Simulation summary

LiBa2RuO6 in Fm-3m, cubic | DFT (PBEsol) (remark: doubtful) | shear modulus (Hill average) 49.74 GPa | Young's modulus (Hill average) 127.4 GPa | elastic constant C11 143.9 GPa | elastic constant C12 73.37 GPa | elastic constant C44 62.64 GPa | Poisson's ratio (Hill average) 0.281
BaSn3Te4 in Cmmm, orthorhombic | PET-MAD-S 1.6 (machine-learned potential) | bulk modulus 37 GPa
In3Se4 in C2/m, monoclinic | HSE06 hybrid DFT | computed band gap 1.12 eV [experiment: In3Se4 (phase not stated): optical gap = 0.55 eV (approximate, self-doped n-type)]
CsTa(PO4)2 in C2/m, (001) surface | r²SCAN+rVV10 (remark: may be polar) | surface energy 1.19 J/m²
LiBC2O4F2 in Cmcm, orthorhombic | HSE06 hybrid DFT | computed least direct gap 5.74 eV | computed band gap with spin-orbit coupling 5.59 eV
ZnTe, lithium diffusing interstitially, zinc-blende, q=+1 | RPA+ on HSE06's orbitals (remark: this method missed its lab check) | migration barrier (in all three dimensions) 0.34 eV
FeP2O7 in P21/m, monoclinic | r²SCAN+U | rms displacement at 298 K (Fe, a) 0.090 Å | rms displacement at 298 K (Fe, b) 0.094 Å | rms displacement at 298 K (Fe, c) 0.089 Å | rms displacement at 298 K (P, a) 0.078 Å | rms displacement at 298 K (P, b) 0.094 Å | rms displacement at 298 K (P, c) 0.081 Å
TiVN2 in P4/mmm, tetragonal | r2SCAN meta-GGA | shear modulus 197 GPa | Young's modulus 479 GPa
Sc2ZrCo3(101) surface in P4/mmm, tetragonal, 11.8 Å slab | PBEsol+DMFT | largest lasting moment of a d shell in the paramagnet 0.466 μB | largest instantaneous moment of a d shell 1.491 μB | mass enhancement of the quasiparticles 1.631
C12H17N3O2S in P-1, triclinic | r²SCAN+rVV10 | electrons per atom (filled shells, C 2p) 2.7 | band centre from the valence band top (filled shells, C 2p) -4.76 eV | electrons per atom (filled shells, H 1s) 0.7 | band centre from the valence band top (filled shells, H 1s) -5.10 eV | electrons per atom (filled shells, O 2p) 4.6 | band centre from the valence band top (filled shells, O 2p) -3.37 eV
B2NP in P-4m2 | PET-OMAD-S (machine-learned potential) | lowest optical phonon at the zone centre (negative if imaginary) 400.4 cm⁻¹ | mean lattice thermal conductivity at 300 K 98.14 W/(m K) | lattice thermal conductivity across the c axis at 300 K 97.96 W/(m K) | lattice thermal conductivity along the c axis at 300 K 98.50 W/(m K) | mean lattice thermal conductivity at 300 K with a single isotope of each element 103.2 W/(m K)
BaGdAgS3 in Cmcm, at 300 K | r²SCAN+rVV10 | lattice thermal conductivity 2.1 W/(m K) | isotopically pure lattice thermal conductivity 2.2 W/(m K) | lattice thermal conductivity in 100 nm grains 1.6 W/(m K) | lattice thermal diffusivity 1.3 mm²/s | isochoric heat capacity 1.61 MJ/(m³ K) | heat capacity weighted anharmonic linewidth percent of frequency 2.2
HgTe in P63/mmc, hexagonal | AM05 (remark: doubtful: it relaxed to a cell whose proportions differ from the given one's by over 8%) | volume 35.5 Å³ per atom [experiment: HgTe (F-43m): volume = 33.85 Å³/atom (diffraction)]
Y2Ni4GaSn3 in P-4m2, tetragonal | r2SCAN meta-GGA | nearest neighbours (Ni–Sn) 2.46 Å | nearest neighbours (Ni–Ga) 2.48 Å | nearest neighbours (Y–Sn) 3.23 Å
Nb2NiS5 in C2/m, monoclinic | r2SCAN meta-GGA | states at the Fermi level per eV per atom of its element (Ni 3d) 0.34 | states at the Fermi level per eV per atom of its element (Nb 4d) 0.76 | states at the Fermi level per eV per atom of its element (S 3p) 0.17
PbSbF7 in P-1, triclinic, electrons as charge carriers | HSE06 + spin-orbit coupling | highest power factor over relaxation time (300 K) 5.7 ×10¹⁰ W/(m K² s) | highest power factor over relaxation time (600 K) 15 ×10¹⁰ W/(m K² s) | highest power factor over relaxation time (900 K) 22 ×10¹⁰ W/(m K² s)